Simulation summary

Crystal	Space group	Case	Theory	Result	expt.
tetragonal BaSrHf2O6 (001)	I-42m, No. 121	terminated by Hf2O4 over BaSrO2, from the bulk band edges	r2SCAN	surface electron affinity (EA) 1.29 eV	-
SbSeCl	-	S substituting for Se in a sheet, 1 in 10	mBEEF	electron affinity (EA) 4.93 eV	-
BaSrTiSe4	P21/m	(001) surface, ending in Ba over Se, from the bulk band edges	HSE06	surface electron affinity (EA) 1.66 eV	-
triclinic Sr3Ge2B6O16 (001)	P-1, No. 2	terminated by half a plane of O over GeO, half a plane of O and BO, from the bulk band edges	HSE06	surface electron affinity (EA) 4.70 eV	-
monoclinic SrGeSe3 (001)	C2/m, No. 12	film thickness 9.4 Å	HSE06	surface electron affinity (EA) 3.10 eV	-
monoclinic Sr3Pt2O6 (001)	C2/c, No. 15	terminated by O over SrPt, from the bulk band edges	r2SCAN	surface electron affinity (EA) 1.79 eV	-
triclinic KZn(HPO4)(H2PO4)·H2O (001)	P-1, No. 2	terminated by H over H2O2, from the bulk band edges	HSE06	surface electron affinity (EA) 1.64 eV	-
orthorhombic LiSiB6 (001)	Cmce, No. 64	terminated by LiB2 over B, from the bulk band edges	r2SCAN	surface electron affinity (EA) 3.55 eV	-
orthorhombic Y3TaO7 (110)	Cmcm, No. 63	terminated by half a plane of O over 2 O and Y, from the bulk band edges	HSE06	surface electron affinity (EA) 1.81 eV	-
Zr3TiO8	Cmmm	(100) surface, 10.1 Å film	r2SCAN	surface electron affinity (EA) 4.73 eV	-
ScAlN2	Pmc21	(100) surface, ending in ScN over AlN, from the bulk band edges	HSE06	surface electron affinity (EA) -0.46 eV	-
Ca3MgO4	Pmmm	(010) surface, ending in Ca2O2 over CaMgO2, from the bulk band edges	HSE06	surface electron affinity (EA) -1.09 eV	-
SrGeOSe2	P212121	(011) surface, ending in Sr over Se, from the bulk band edges	HSE06	surface electron affinity (EA) 1.41 eV	-
BaSnS2	P21/c	(100) surface, ending in S over Sn and S, from the bulk band edges	r2SCAN+rVV10	surface electron affinity (EA) 4.14 eV	-
trigonal Sr2MgS3 (10-10)	P-3m1, No. 164	film thickness 7.0 Å	r2SCAN+D3(BJ)	surface electron affinity (EA) 2.33 eV	-
orthorhombic SrV2O5 (010)	Pmmn, No. 59	terminated by O over V, O and SrO, from the bulk band edges	r2SCAN+U	surface electron affinity (EA) 3.56 eV	-
B8 baria (10-10)	-	film thickness 6.5 Å	HISS	surface electron affinity (EA) 0.61 eV	BaO (Fm-3m): surface electron affinity = 0.57 eV (powder, quoted from Tsou and Hensley)
tetragonal dicalcium manganate (110)	I4/mmm, No. 139	terminated by half a plane of O over Ca2MnO2, from the bulk band edges	HSE06	surface electron affinity (EA) 4.44 eV	-
GeSi2	P21/m	(100) surface, 11.0 Å film, hydrogen-capped	r2SCAN	surface electron affinity (EA) 3.62 eV	-
copper indium disulfide	-	(010)-oriented slab, ca. 8 Å thick, in the ordered crystal's own setting	PBEsol	electron affinity (EA) 4.43 eV	-
CuMoF6	P-1	(010) surface, ending in F over F and F, from the bulk band edges	HSE06	surface electron affinity (EA) 5.65 eV	-
hexagonal Cs3In2Br9 (10-10)	P63/mmc, No. 194	terminated by half a plane of Cs over Br, from the bulk band edges	HSE06	surface electron affinity (EA) 3.40 eV	-
RaTe	-	(110) film, about 13 Å thick	PBEsol	electron affinity (EA) 2.52 eV	-
triclinic NbVF6 (101)	P-1, No. 2	terminated by half a plane of F over F, from the bulk band edges	r2SCAN+U	surface electron affinity (EA) 4.18 eV	-
2H-carborundum (10-10)	-	terminated by SiC over SiC, from the bulk band edges	HSE06	surface electron affinity (EA) 2.97 eV	SiC (6H, P63mc): surface electron affinity = 3.45 eV
orthorhombic Sr2YGaS5 (010)	Cmc21, No. 36	terminated by S over S, from the bulk band edges	HSE06	surface electron affinity (EA) 4.32 eV	-
SrCuSF	P4/nmm	(100) surface, ending in SrCuSF over SrCuSF, from the bulk band edges	HSE06	surface electron affinity (EA) 1.27 eV	-
orthorhombic BaAu2SnS4 (001)	C2221, No. 20	terminated by half a plane of Ba over S, from the bulk band edges	r2SCAN+rVV10	surface electron affinity (EA) 2.97 eV	-
α′H-Ca2SiO4	Pnma	(010) surface, ending in half a plane of Ca over O, from the bulk band edges	HSE06	surface electron affinity (EA) -0.22 eV	-
Mg2Zn3S4Se	I-4m2	(100) surface, 3.9 Å film	PBEsol+D3(BJ)	surface electron affinity (EA) 2.95 eV	-
trigonal CsAgSnCl6 (11-20)	P312, No. 149	film thickness 10.2 Å	HSE06	surface electron affinity (EA) 4.56 eV	-
orthorhombic CdAsP (011)	I212121, No. 24	terminated by half a plane of Cd over As, from the bulk band edges	r2SCAN	surface electron affinity (EA) 3.43 eV	-